Within r2SCAN meta-GGA, B2 RhAl (Pm-3m) is found to have a mean linear thermal expansion at 300 K of 8.6 ppm/K, a mean linear thermal expansion from 300 to 1000 K of 9.4 ppm/K, a fully quasi harmonic thermal expansion at 300 K of 9.0 ppm/K, an electrons part of thermal expansion of 0.1 ppm/K, a mean Gruneisen parameter at 300 K of 1.93 and a thermal pressure at 300 K of 5.4 MPa/K.

Within r2SCAN meta-GGA, LaGe (Cmcm) is found to have a mean linear thermal expansion at 300 K of 13.9 ppm/K, a fully quasi harmonic thermal expansion at 300 K of 18.6 ppm/K, an electrons part of thermal expansion of 0.1 ppm/K, a mean Gruneisen parameter at 300 K of 1.72, a thermal pressure at 300 K of 2.6 MPa/K and a zero point swelling of 0.34 % of volume.

Within r2SCAN meta-GGA, KZn₂(BO₃)Cl₂ (R32) is found to have a mean linear thermal expansion at 300 K of 10.3 ppm/K, a fully quasi harmonic thermal expansion at 300 K of 11.1 ppm/K, a mean Gruneisen parameter at 300 K of 0.53, a thermal pressure at 300 K of 0.82 MPa/K, a zero point swelling of 0.70 % of volume and a volume at 300 K of 20.99 Å³/atom.

Within r2SCAN+rVV10, InBi (P4/nmm) is found to have a mean linear thermal expansion at 300 K of 12.8 ppm/K, a fully quasi harmonic thermal expansion at 300 K of 14.0 ppm/K, an electrons part of thermal expansion of 0.1 ppm/K, a mean Gruneisen parameter at 300 K of 0.93, a thermal pressure at 300 K of 1.3 MPa/K and a zero point swelling of 0.17 % of volume. Measurements on it find a linear thermal expansion coefficient of 61 10⁻⁶/K (B10 tetragonal, in the basal plane, 293 K) and a Grüneisen parameter of 0.6 (B10 tetragonal, 298 K, approximate value).

Within r2SCAN meta-GGA, Heusler SmAg₂In is found to have a mean linear thermal expansion at 300 K of 17.6 ppm/K, a mean linear thermal expansion from 300 to 1000 K of 17.9 ppm/K, a fully quasi harmonic thermal expansion at 300 K of 20.0 ppm/K, an electrons part of thermal expansion of 0.1 ppm/K, a mean Gruneisen parameter at 300 K of 2.25 and a thermal pressure at 300 K of 4.3 MPa/K.

Within r2SCAN meta-GGA, TbMn₂Si₂ (I4/mmm) is found to have a mean linear thermal expansion at 300 K of 11.9 ppm/K, a mean linear thermal expansion from 300 to 1000 K of 12.6 ppm/K, a fully quasi harmonic thermal expansion at 300 K of 12.4 ppm/K, an electrons part of thermal expansion of -0.2 ppm/K, a mean Gruneisen parameter at 300 K of 1.32 and a thermal pressure at 300 K of 3.0 MPa/K.

BaCu₂O₂ (I4₁/amd) was studied in r2SCAN meta-GGA, where its mean linear thermal expansion at 300 K equals 10.4 ppm/K, its fully quasi harmonic thermal expansion at 300 K equals 11.2 ppm/K, its mean Gruneisen parameter at 300 K equals 1.03, its thermal pressure at 300 K equals 2.2 MPa/K, its zero point swelling equals 0.53 % of volume and its volume at 300 K equals 16.66 Å³/atom. As measured, it has a volume of 16.48 Å³/atom (diffraction).

Within r2SCAN+rVV10, alpha-PbO (P4/nmm) is found to have a mean linear thermal expansion at 300 K of 15.8 ppm/K, a mean Gruneisen parameter at 300 K of 0.57, a thermal pressure at 300 K of 1.1 MPa/K, a zero point swelling of 0.42 % of volume, a volume at 300 K of 20.15 Å³/atom and a density at 300 K of 9.20 g/cm³. As measured, PbO (P4/nmm) has a volume of 19.88 Å³/atom (300 K, diffraction) and a density of 9280 kg/m³ (litharge, α).

Pd₂Si (P6̄2m) was studied in r2SCAN meta-GGA, where its mean linear thermal expansion at 300 K equals 13.4 ppm/K, its fully quasi harmonic thermal expansion at 300 K equals 15.2 ppm/K, its mean Gruneisen parameter at 300 K equals 2.73, its thermal pressure at 300 K equals 7.4 MPa/K, its zero point swelling equals 0.47 % of volume and its volume at 300 K equals 14.30 Å³/atom. When it is measured, the linear thermal expansion coefficient is 15.5 10⁻⁶/K and the volume is 13.94 Å³/atom (diffraction).

Within r2SCAN meta-GGA, Nb₃AsTe₃ (P6₃/m) is found to have a mean linear thermal expansion at 300 K of 10.4 ppm/K, a mean linear thermal expansion from 300 to 1000 K of 11.0 ppm/K, a fully quasi harmonic thermal expansion at 300 K of 11.0 ppm/K, an electrons part of thermal expansion of 0.3 ppm/K, a mean Gruneisen parameter at 300 K of 1.32 and a thermal pressure at 300 K of 2.1 MPa/K.

Within r2SCAN meta-GGA, Pb₂ZrTiO₆ (P4mm) is found to have a mean linear thermal expansion at 300 K of 3.2 ppm/K, a fully quasi harmonic thermal expansion at 300 K of 3.7 ppm/K, a mean Gruneisen parameter at 300 K of 0.37, a thermal pressure at 300 K of 0.92 MPa/K, a zero point swelling of 0.31 % of volume and a volume at 300 K of 13.85 Å³/atom.

Within r2SCAN meta-GGA, ZnGaAlO₄ (Imma) is found to have a mean linear thermal expansion at 300 K of 6.3 ppm/K, a mean linear thermal expansion from 300 to 1000 K of 8.0 ppm/K, a fully quasi harmonic thermal expansion at 300 K of 6.4 ppm/K, a mean Gruneisen parameter at 300 K of 1.24, a thermal pressure at 300 K of 3.7 MPa/K and a zero point swelling of 0.83 % of volume.